Calculated properties

We ran r²SCAN+rVV10 on ScSe₂S [Cmcm, orthorhombic] and found that its formation energy is -1.24 eV/atom.
When Y₂HfN₃ [Immm, orthorhombic] is calculated with r²SCAN, the formation energy is -1.96 eV/atom.
When AuCrTe₂ [R3̄m, rhombohedral] is calculated with GGA-PBEsol, the formation energy is 0.00 eV/atom.
When ZrNbMn4 [P-3m1] is calculated with r²SCAN (remark: doubtful: the cells may be in different spin or electronic states, so their differences needn't come from the stated change), the formation energy is -0.08 eV/atom.
We ran r²SCAN on LuWF₆ [Fm3̄m, cubic] and found that its formation energy is -2.99 eV/atom.
We ran r²SCAN on TiTaAl₂ [P2/m, monoclinic] and found that its formation energy is -0.15 eV/atom.
We ran r²SCAN+D3(BJ) on YVS4 [P-1] and found that its formation energy is -1.53 eV/atom.
We ran r²SCAN on TaIrGe [F-43m] and found that its formation energy is -0.70 eV/atom.
We ran BEEF-vdW on Hf₂GaP [Cmcm, orthorhombic] and found that its formation energy is -0.85 eV/atom.
When ScNi2Cu [P4/mmm] is calculated with r²SCAN, the formation energy is -0.32 eV/atom.
We ran r²SCAN on Mn4ZnSnC2 [P-6m2] and found that its formation energy is 0.01 eV/atom.
We ran r²SCAN on Ta7MoN8 [P-6m2] and found that its formation energy is -1.23 eV/atom.
When La₃Mn₂Sb₃O₁₄ [R3̄m, rhombohedral] is calculated with r²SCAN+U, the formation energy is -2.60 eV/atom.
We ran GGA-PBEsol on SnVAsO₆ [P312, trigonal] (remark: not the ground state) and found that its formation energy is -1.69 eV/atom.
We ran r²SCAN on LaSc₂Ga₂ [I4/mmm, tetragonal] and found that its formation energy is -0.57 eV/atom.
We ran GGA-PBEsol on LaZr₃ [P6̄m2, hexagonal] and found that its formation energy is 0.10 eV/atom.
We ran r²SCAN on BaTe₃ [P4̄2₁m, tetragonal] and found that its formation energy is -1.07 eV/atom.
When CdAs₂ [I4₁22, tetragonal] is calculated with r²SCAN+rVV10, the formation energy is -0.13 eV/atom. When it is measured, the formation enthalpy is -23.4 kJ/mol (by electromotive force measurements).
When UCoSn₅ [P4/mmm, tetragonal] is calculated with HSE (remark: doubtful: it includes the strain energy of another functional's geometry), the formation energy is -0.11 eV/atom.
When HfPt₂Zn₂ [Fddd, orthorhombic] is calculated with r²SCAN, the formation energy is -0.77 eV/atom.
We ran r²SCAN on ScIr2In [P4/mmm] and found that its formation energy is -0.73 eV/atom.
We ran HSE06+D3 on Pb₂₃GeO₂₄ [Amm2, orthorhombic] and found that its formation energy is -1.05 eV/atom.
When CuSbTe [Pmn21] is calculated with GGA-PBEsol, the formation energy is -0.01 eV/atom.
When Mg₈RuPd₂ [Immm, orthorhombic] is calculated with r²SCAN, the formation energy is -0.29 eV/atom.